orthorhombic CaAlO(BO3) (Ccc2, no. 37), (110) face, top layer Ca, then O and B by r2SCAN → surface energy γ 0.7 J/m^2
bcc lithium (100) on top of hexagonal vanadium phosphide (10-10) by r2SCAN+rVV10 → interface separation energy 1.89 J/m^2, shortest nearest-neighbour distance across the interface 2.40 Å, ΔΦ (Li relative to VP) -1.85 eV
triclinic C10H15N9Zn (P-1, no. 2) by r2SCAN+rVV10 → electron effective mass in a direction tilted 11 degrees from the a axis 7.7 m_e, effective mass of electrons at an angle of 16° to [1−10] 23 m_e
monoclinic C10H24P2O4 (C2/m, no. 12), under 2 GPa pressure by r2SCAN+D4 → conduction-band effective mass 2.45 m_e
monoclinic C6H8CdCl2N2 (P2_1/m, no. 11) by r2SCAN+rVV10 → mean Bader charge on nitrogen atoms -1.19 e, mean Bader charge on hydrogen atoms 0.24 e, mean Bader charge on cadmium atoms 1.21 e, mean Bader charge on carbon atoms 0.10 e, mean Bader charge on chlorine atoms -0.69 e
trigonal CaAs2O6 (P-31m, no. 162), v(O) by r2SCAN with HSE06 band edges (remark: further charges may be stable) → zero-phonon line for hole capture in charge state 0 2.89 eV, E_rel (h⁺ capture at q = 0) 1.51 eV, average vibrational quantum for hole capture by a center of charge 0 53 meV, lower limit of the Huang-Rhys parameter for hole capture at q = 0 28.7, ΔEb (classical, nonradiative hole capture, q = 0) 0.31 eV, vertical emission energy for radiative hole capture by the 0 state 1.37 eV
tetragonal K3MgH5 (I4/mcm, no. 140) by r2SCAN → conduction-band effective mass parallel to the ab plane 1.1 m_e, electron effective mass along c 0.61 m_e
trigonal NiCu2 (P-3m1, no. 164), neutral v(Ni), 27-atom supercell by r2SCAN+rVV10 → density of electronic states g(E) within roughly 0.4 eV on either side of the Fermi level 0.610 states/eV per atom, spin polarization near the Fermi level -39.52 %, maximum site-projected spin moment 0.562 Bohr magnetons
Lu3Mg2GaHf2O12 (I41/acd) by r2SCAN+U, scaled to measurement → Mn²⁺ luminescence energy from r2SCAN+U 2.12 eV
urea (CH4N2O) (P-42_1m, no. 113), under 1 GPa pressure by HISS → calculated energy gap 7.6 eV; vs experiment: CH4N2O (P-421m) at ambient pressure: optical gap = 6.18 eV (optical data)
4H-SiC, O(C)-Ti(Si) complex by HSE06 → ε(+2/+1) − Ev 1.57 eV, Ec − ε(+2/+1) 1.57 eV, ε(+1/0) − Ev 2.28 eV, Ec − ε(+1/0) 0.86 eV, ε(0/-1) − Ev 2.62 eV, Ec − ε(0/-1) 0.52 eV
MgSO4 (Cmcm), O vacancy, site 8g at 0.23 0.46 0.25 by HSE06 (remark: further charges may be stable) → ε(+2/+1) − Ev 0.59 eV, Ec − ε(+2/+1) 7.20 eV, ε(+1/0) − Ev 1.80 eV, Ec − ε(+1/0) 5.99 eV
C12H10CoN8 (P-1) by r2SCAN+rVV10 → volume 10 Å3/atom
cubic Sc2O3 (Ia-3, no. 206), Zr(Sc)-v(Sc) complex by r2SCAN (remark: the host may rearrange around Zr_Sc–v_Sc(+1)) → pairing energy (Zr(Sc) (q = +1) + v(Sc) (q = 0) -> (Zr(Sc)–v(Sc)) (q = +1), > 0 is attractive) 0.37 eV
cubic HoPt3 (Pm-3m, no. 221) by RPBE → volume 18 Å3/atom; vs experiment: volume = 16.71 Å³/atom (diffraction)
orthorhombic Ca3MnO4 (Pmmm, no. 47) by r2SCAN+U → energy above the convex hull 21 meV/atom, volumetric mass density 3.81 g cm⁻³
anti-ThCr2Si2-type Gd2BiO2 by r2SCAN → lattice vibrational free energy at 50 K 42 meV/atom, lattice vibrational free energy at 100 K 37 meV/atom, lattice vibrational free energy at 200 K 18 meV/atom, lattice vibrational free energy at 298 K -11 meV/atom, lattice vibrational free energy at 600 K -139 meV/atom, lattice vibrational free energy at 1000 K -367 meV/atom
orthorhombic ZnAlCrS4 (Imma, no. 74), temp. 300 K by r2SCAN → κ_lat 16 W/mK, κL (isotopically pure) 16 W/mK, lattice thermal conductivity of a polycrystal with 100 nm grains 6.7 W/mK, lattice thermal diffusivity 8.0 mm²/s, constant-volume heat capacity 2.02 MJ/(m³ K), anharmonic phonon line width in % of frequency (heat-capacity-weighted average) 0.89
rhombohedral Eu3ThAl8 (R3m, no. 160) by r2SCAN → NN Al–Al separation 2.82 Å, distance between the nearest europium and aluminum atoms 3.31 Å, distance between the nearest thorium and aluminum atoms 3.31 Å
2H-NbSe2 (P63/mmc) by r2SCAN+rVV10 → imaginary part of the dielectric constant due to interband transitions at 0.5 eV 0.03, imaginary part of the dielectric constant due to interband transitions at 0.75 eV 0.02, imaginary part of the dielectric constant due to interband transitions at 1 eV 1.8, imaginary part of the dielectric constant due to interband transitions at 1.25 eV 6.0, imaginary part of the dielectric constant due to interband transitions at 1.5 eV 7.0, imaginary part of the dielectric constant due to interband transitions at 2 eV 5.2
triclinic Cu2FeSbO6 (P1, no. 1) by r2SCAN+U → conduction-band effective mass 14.00 m_e
titanium tantalum tellurium oxide glass (Ti0.23Ta0.22Te0.55O2.11) by r2SCAN+rVV10 (remark: a learned potential made the glass) → average Z*(O) -2.40 e, average Z*(Ta) 6.59 e, average Z*(Te) 4.47 e, average Z*(Ti) 5.05 e
rhombohedral ordered In0.75Ga0.25S (R3m, no. 160), lattice fixed to that of In3GaSe4 by r2SCAN+D3(BJ) (remark: without LO-TO splitting) → highest-frequency Γ mode without LO–TO splitting 284 1/cm
rhombohedral Hf3Fe8Ir (R3m, no. 160) by r2SCAN → NN Fe–Fe separation 2.44 Å, distance between the nearest hafnium and iron atoms 2.79 Å, distance between the nearest iron and iridium atoms 2.84 Å